Calculated properties

r²SCAN+U run on Ba2GdNpO6 in Fm-3m finished: volume = 16.9 Å^3/atom
r²SCAN+U run on Rb2USi3O9 in P63/m finished: E_hull = 0.0 meV per atom, crystal density = 4.40 g/cm³
r2SCAN run on V7Ir in I4/mmm, #139 finished: CIE 1976 lightness = 82, a* value = 0.00, b* (CIELAB color) = 6, chroma (C*_ab) = 6
r²SCAN+rVV10 run on Ba2IrIn in Cm, #8 finished: Fermi-level density of states g(E_F) in the presence of SOC = 0.79 per eV per atom
r²SCAN+U run on CaCrP2O7 in P-1, #2, at 600 K finished: lattice thermal conductivity = 1.6 W m-1 K-1, κ_L (isotopically pure) = 1.6 W m-1 K-1, lattice thermal conductivity at a crystallite size of 100 nm = 1.5 W m-1 K-1, lattice contribution to the thermal diffusivity = 0.52 mm²/s, C_V = 3.01 MJ/(m³ K), anharmonic phonon line width in % of frequency (heat-capacity-weighted average) = 7.1
r²SCAN + SOC run on CoNi2Rh in Pmm2, #25 finished: magnetic anisotropy energy (MAE) = 0.12 meV per magnetic atom, magnetic hardness parameter = 1.15, upper bound on (BH)_max = 242 kJ/m³, spin magnetization μ₀M = 1.10 T
r²SCAN+rVV10 run on SrHg(100) on top of HfSi(110) finished: work of separation (WoS) = 1.80 J/m², shortest nearest-neighbour distance across the interface = 2.66 Å, junction contact potential = -0.22 eV
r²SCAN+rVV10 with HSE06 band edges run on Sr2Ta2O7(010) deposited on Bi2O2Se(103) finished: valence-band edge of Sr2Ta2O7 above that of Bi2O2Se = -2.45 eV
r2SCAN run on indium phosphide (InP), hydrogen–tin complex (H_i–Sn_In) finished: E(+2/0) - E_VBM = 0.49 eV
BLYP run on vanadium monoselenide (VSe) in P63/mmc, #194 (remark: not the ground state) finished: volume = 20.3 Å^3/atom; vs lab value: volume 16.59 Å³/atom (diffraction)
HSE06 run on hafnium oxide (HfO2) in Pbcn, #60 finished: formation energy = -3.62 eV/atom; vs lab value: HfO2 (monoclinic, P21/c): formation enthalpy -1144.7 kJ/mol (298 K)
r2SCAN run on Bi3MnS6 in P21/m, #11 finished: m_h* (∥ b) = 2.1 m_e, hole mass along an axis tilted 8° from [101] = 5.2 m_e, hole mass along an axis tilted 9° from [10−1] = 18 m_e
r²SCAN+U run on iron(III) tantalate (FeTaO4) in P2/c, #13, at 300 K finished: lattice thermal conductivity κ_L of an individual 100 nm crystallite along the a axis = 6.2 W m-1 K-1, lattice thermal conductivity along the b axis within a single 100 nm grain = 4.1 W m-1 K-1, intragrain lattice thermal conductivity along c for a grain size of 100 nm = 7.4 W m-1 K-1
LDA run on Al3N2P in Imm2, #44, -0.8% biaxial strain in the (001) plane finished: E_strain = 0.939 meV per atom, direction-averaged in-plane stress σ_ip (positive for tension) = -1.566 GPa
r2SCAN run on Ag2Al3 in P-1 finished: density of states at the Fermi level = 0.31 per eV per atom
r²SCAN+rVV10 run on Cs2LiCaCl5 in Cmc21, #36 finished: volume = 31.1 Å^3/atom
DD-RSH-CAM run on chalcopyrite zinc silicon phosphide in I-42d, #122, substitutional ruthenium impurity at the zinc site, 6.25% Ru finished: theoretical occupied-unoccupied gap = 0.999 eV, total spin magnetic moment of the cell = 2 μB, largest local magnetic moment (spin contribution) = 1.114 μB
r²SCAN+U run on TiVO3 in R3c, #161, at 300 K finished: 50% thermal conductivity accumulation frequency at 100 nm grain size = 136 cm-1, 90% thermal conductivity accumulation frequency at 100 nm grain size = 265 cm-1
r²SCAN shifted to the HSE06 gap run on Rb3DyV2O8 in P-3m1, #164 finished: n_∞ = 1.82, electronic contribution to the dielectric constant = 3.32, RI at 589 nm = 1.86, optical birefringence (λ → ∞) = 0.049, birefringence (λ = 589 nm) = 0.052, Abbe number (ν_d) = 30
HSE06 run on CsNiUSe3 in Cmcm, #63 finished: theoretical E_gap = 1.64 eV
HSE06 run on K5AgO2Se in P4/mmm, #123, +2% uniaxial strain along [001], other dimensions held finished: theoretical E_gap = 2.72 eV
r²SCAN+rVV10 run on C46H26Cl6 in P-1 finished: E_hull = 183 meV per atom, cohesive energy = 5.42 eV/atom, crystal density = 1.52 g/cm³
HSE06 run on WNi2Cu(110) in P4/mmm, #123, 7.5 Å film finished: work function φ = 4.51 eV
r2SCAN run on LaYO2Se in P21/m, at 300 K finished: lattice thermal conductivity κ_L of an individual 100 nm crystallite along the a axis = 2.3 W m-1 K-1, lattice thermal conductivity along the b axis within a single 100 nm grain = 6.5 W m-1 K-1, intragrain lattice thermal conductivity along c for a grain size of 100 nm = 3.5 W m-1 K-1
r2SCAN run on LaHfCu10 in Pmmm, #47 finished: La-site V_zz = 10.9 ×10²¹ V/m², electric field gradient asymmetry η at the lanthanum nucleus = 0.19, size of the La NMR quadrupolar coupling C_Q = 54.4 MHz, highest ν_NQR(La) = 11.6 MHz, Hf-site V_zz = 17.3 ×10²¹ V/m², electric field gradient asymmetry η at the hafnium nucleus = 0.38
r²SCAN+rVV10 run on ordered MgTe0.8Se0.2 in P3m1, #156, at 300 K finished: median mean free path (MFP) of heat-conducting phonons = 74 nm, median speed of heat-carrying phonons = 1.7 km s⁻¹, thermal-conductivity-weighted median phonon lifetime = 41 ps
r²SCAN+U run on GaCr(BO3)2 in R-3, #148 finished: mean free path at which the normalized cumulative κ_ph reaches 0.5 at room temperature in r²SCAN+U BTE calculations = 69.0 nm, Γ_4ph/Γ_total of heat-carrying phonons at room temperature (r2SCAN+U, BTE) = 2.8 %
mBEEF run on MnNi2Pd2Cu3 in P4mm, #99, 1 + 1 superlattice (remark: doubtful: it includes the strain energy of another functional's geometry) finished: formation energy = -0.11 eV/atom
r²SCAN+rVV10 run on ZrPd8 in I4/mmm, #139 finished: near-Fermi-level density of states (DOS, window half-width ≈ 0.2 eV) = 0.858 states/eV per atom
r²SCAN+rVV10 run on a-Se48Te47Ge5 (remark: a learned potential made the glass) finished: volumetric mass density = 5.04 g/cm³
HSE06 + SOC run on La3TaO7 in Cmmm, #65, holes finished: Seebeck coefficient α for a doping density of 1e+18/cm³ at room temperature = 692 μV K⁻¹, Seebeck coefficient α for a doping density of 1e+19/cm³ at room temperature = 494 μV K⁻¹, Seebeck coefficient α for a doping density of 1e+20/cm³ at room temperature = 301 μV K⁻¹, Seebeck coefficient α for a doping density of 1e+21/cm³ at room temperature = 133 μV K⁻¹
r²SCAN+rVV10 run on Rh(110) on top of MgSiN2(010) finished: shortest nearest-neighbour distance across the interface = 2.04 Å, dipole-induced potential shift at the interface = 0.44 eV